Crystal  Space group  Method  Mean atomic volume [Å³/atom]  measured
InAlBP3  P3m1  r2SCAN meta-GGA  19.2  -
PbSe2O5  P21/c  r2SCAN meta-GGA  16.1  volume 15.58 Å³/atom (295 K, diffraction)